Computed values

Formula & Symmetry & Theory & Remark & Result & experiment \\
\hline
α-MoB2 & - & PBEsol+DMFT & - & coefficient of the T-linear term in the electronic heat capacity 4.014 mJ/(mol K²) & MoB2 (phase not stated): Sommerfeld coefficient 3.39 mJ/(mol K²) \\
tetragonal Pt4Cu3Ge & I4/mmm & DFT (r2SCAN) & - & formation energy relative to the convex hull 6 meV/atom; cohesive energy (E_coh) 5.06 eV atom⁻¹; density of states at the Fermi level 0.34 per eV per atom; bare Sommerfeld coefficient 6.48 mJ/(mol K²); crystallographic density Dx 15.78 g/cm^3; formation enthalpy with spin-orbit coupling -0.246 eV atom⁻¹ & - \\
amorphous SiO2-Al2O3-ZrO2 (molar ratio 67.1:22:11) & - & r2SCAN+rVV10 & a learned potential made the glass & lattice vibrational entropy at room temperature 1.76 k_B per atom; ZPE 96.6 meV/atom & - \\
monoclinic Gd2HgC2 & C2/c & DFT (r2SCAN) & - & formation energy relative to the convex hull 0.0 meV/atom; cohesive energy (E_coh) 5.18 eV atom⁻¹; density of states at the Fermi level 0.21 per eV per atom; bare Sommerfeld coefficient 2.45 mJ/(mol K²); crystallographic density Dx 9.23 g/cm^3; formation enthalpy with spin-orbit coupling -0.450 eV atom⁻¹ & - \\
ScMg14Zn & P4/mmm & DFT (r2SCAN) & - & formation energy relative to the convex hull 62 meV/atom; cohesive energy (E_coh) 1.83 eV atom⁻¹; density of states at the Fermi level 0.41 per eV per atom; bare Sommerfeld coefficient 15.5 mJ/(mol K²); crystallographic density Dx 2.13 g/cm^3 & - \\
monoclinic La3Rh4Ga4 & C2/m & DFT (r2SCAN) & - & formation energy relative to the convex hull 45 meV/atom; cohesive energy (E_coh) 4.93 eV atom⁻¹; density of states at the Fermi level 0.65 per eV per atom; bare Sommerfeld coefficient 16.8 mJ/(mol K²); crystallographic density Dx 8.00 g/cm^3 & - \\
rhombohedral Ra2AmB6O12 & R-3 & DFT (r2SCAN) & - & formation energy relative to the convex hull 17 meV/atom; cohesive energy (E_coh) 6.46 eV atom⁻¹; density of states at the Fermi level 0.05 per eV per atom; bare Sommerfeld coefficient 2.3 mJ/(mol K²); crystallographic density Dx 5.46 g/cm^3; formation enthalpy with spin-orbit coupling -2.812 eV atom⁻¹ & - \\
Pd4Ni & I4/mmm & PBEsol+DMFT & - & coefficient of the T-linear term in the electronic heat capacity 43.055 mJ/(mol K²) & - \\
tetragonal La2ScCu3Ge4 & P-4m2 & DFT (r2SCAN) & - & formation energy relative to the convex hull 76 meV/atom; cohesive energy (E_coh) 4.56 eV atom⁻¹; density of states at the Fermi level 0.14 per eV per atom; bare Sommerfeld coefficient 3.4 mJ/(mol K²); crystallographic density Dx 6.85 g/cm^3 & - \\
tetragonal Cu2ZnSnS4 & I-4 & DFT (r2SCAN) & - & volume V at room temperature 20.05 Å^3/atom; density at room temperature 4.55 g/cm^3; bulk modulus without zero-point or thermal effects 77 GPa; bulk modulus at 0 K 75 GPa; bulk modulus at room temperature 74 GPa; heat capacity at constant pressure (T = 300 K) 184.0 J/(mol K) & volume 20.02 Å³/atom (293 K, diffraction), density 4.56 g/cm³ (kesterite), bulk modulus 74 GPa (ordered kesterite, 300 K, high-pressure powder XRD), heat capacity 190 J/(mol K) (polycrystal, 295 K, relaxation calorimetry) \\
tetragonal NdScGe & I4/mmm & DFT (r2SCAN) & - & formation energy relative to the convex hull 0.0 meV/atom; density of states at the Fermi level 0.49 per eV per atom; bare Sommerfeld coefficient 3.48 mJ/(mol K²); crystallographic density Dx 5.84 g/cm^3; net magnetic moment excluding 4f moments 1 μB per formula unit & - \\
amorphous HfO2-WO3-BaO (molar ratio 50:27:23) & - & r2SCAN+rVV10 & a learned potential made the glass & lattice vibrational entropy at room temperature 2.78 k_B per atom; ZPE 66.2 meV/atom & - \\